First-principles data

At the PBE level, a neutral Si-site vacancy (V_Si) (site 2 of 5) in trigonal SnSi5C6 (P3m1) (36 atoms per supercell) (remark: doubtful: the moment doesn't fit the electron count, so bands are partly filled on this k-mesh) shows a total magnetization of the cell of 1.681 Bohr magnetons and a largest atomic spin magnetic moment of 0.285 Bohr magnetons.

At the r2SCAN level, TiAl3-type TaGa3 shows a N(E) within ~0.2 eV of E_F of 0.158 states/eV per atom, a polarization-averaged intraband plasma energy of 2.454 eV, a ħω_p,ab of 2.444 eV, an intraband plasma energy for polarisation parallel to the c axis of 2.472 eV, an orientationally averaged ρλ figure of merit of 43.14 10⁻¹⁶ Ω m² and a basal-plane ρλ of 48.29 10⁻¹⁶ Ω m².

When AlN (2H, P63mc) at ambient pressure is measured, the band gap is 6.2 eV (direct). According to PBE0@PBE, AlN (P = 6 GPa) has a theoretical minimum direct band gap of 6.446 eV.

At the PBEsol level, cubic Ti3AlB (Pm-3m) (in the unit cell of Ti3AlC) shows a ⟨d_NN⟩ of 2.242 Å and a mean distance between the boron site and the 6 closest atoms of 2.071 Å.

According to PBEsol, tetragonal GaIn2As2Sb (I-4m2) has an atomic volume of 28.3 Å^3/atom.

According to PBE, Mg4AlB (P6/mmm) has a ρ of 1.88 g cm⁻³, an E_hull (compound itself excluded from the hull) of 380 meV atom⁻¹, an atomization energy per atom of 2.27 eV atom⁻¹ and a DOS(E_F) of 0.43 per eV per atom.

According to r2SCAN+rVV10, orthorhombic NaLiZnBr4 (Pna2_1) has an atomic volume of 29.0 Å^3/atom.

At the MACE-MPA-0+D3(BJ) (machine-learned potential) level, a 2D sheet of rhombohedral MnBi2Te4 (R-3m) (number of layers: 2) shows an energy of cleavage of 0.55 J m-2.

At the r2SCAN+rVV10 level, KHf2S4 (P2/m) shows a current spin polarization P (majority minus minority) of 0.0 %, an rms Fermi velocity of 5.28 10⁵ m/s, a lowest Drude plasma frequency in any crystal direction of 0.62 eV, a ρλ of 28.7 10⁻¹⁶ Ω m², a product of bulk resistivity and mean free path along the most favourable axis of 18.5 10⁻¹⁶ Ω m² and a resistivity–mean free path product along the least favorable axis of 600.8 10⁻¹⁶ Ω m².

At the r2SCAN+rVV10 level, Cs3LuI6 (C2) shows a magnetic moment per atom of 0.00 μB per atom.

At the r2SCAN level, tetragonal Ac2MgO4 (I4/mmm) shows a magnetic moment per atom of 0.00 μB per atom.

Measurements on HfNiSn (F-43m) at ambient pressure find a volume of 18.76 Å³/atom (diffraction). According to r2SCAN, MgAgAs-type HfNiSn (P = 8 GPa) has an atomic volume of 17.7 Å^3/atom.

According to PET-OMAD-S (machine-learned potential), orthorhombic CuAgO (Cmme) has an atomic volume of 14.8 Å^3/atom.

According to r2SCAN, rhombohedral Cs2TlScF6 (R3) has a ρ of 4.88 g cm⁻³, an E_hull (compound itself excluded from the hull) of 30 meV atom⁻¹ and an atomization energy per atom of 4.59 eV atom⁻¹.

According to r2SCAN, monoclinic TlSeH (P2_1/m) has a ρ of 6.49 g cm⁻³, an E_hull (compound itself excluded from the hull) of 13 meV atom⁻¹ and an atomization energy per atom of 2.55 eV atom⁻¹.

In experiments on unstrained MgAl2O4 (Fd-3m), the thermal conductivity is 15 W/(m K) (ceramic). In experiments on unstrained MgAl2O4 (spinel, Fd-3m), the thermal conductivity is 14.6 W/(m K) (300 K). At the PBEsol level, MgAl2O4 spinel (Fd-3m) (-3% biaxial strain in the (001) plane) shows a lowest q = 0 optical phonon frequency ν_opt (minus sign if imaginary) of 244.8 cm⁻¹, an average κ_L at 300 K of 35.80 W/m-K, an in-plane (⊥ c) lattice thermal conductivity at 300 K of 36.29 W/m-K, a κ_L,c(300 K) of 34.83 W/m-K and a mean phonon thermal conductivity κ_ph at 300 K, excluding phonon-isotope scattering of 36.22 W/m-K.